At the PBEsol level, rock salt lead selenide (external pressure of 4 GPa) shows a Voigt–Reuss–Hill shear modulus of 33.61 GPa, a Hill-averaged Young's modulus of 87.14 GPa, an elastic constant C$_{11}$ of 184.8 GPa, an elastic constant C$_{12}$ of 14.54 GPa, an elastic constant C$_{44}$ of 15.93 GPa and a Hill-averaged Poisson ratio of 0.296. Experimentally, PbSe (Fm-3m) at ambient pressure has a Young's modulus of 64.3 GPa (polycrystal, resonant ultrasound spectroscopy), a C12 of 19.3 GPa (300 K) and a Poisson's ratio of 0.29 (300 K, from measured sound speeds, ultrasonic pulse-echo). Experimentally, PbSe (cubic, Fm-3m) at ambient pressure has a C11 of 124 GPa. Experimentally, PbSe (rock salt, Fm-3m) at ambient pressure has a shear modulus of 25.3 GPa (ultrasonic sound velocity) and a C44 of 15.9 GPa (298 K).

At the r2SCAN+rVV10 level, AgLi$_3$MoO$_5$ (Cc) shows a calculated band gap E$_g$ of 2.1 eV.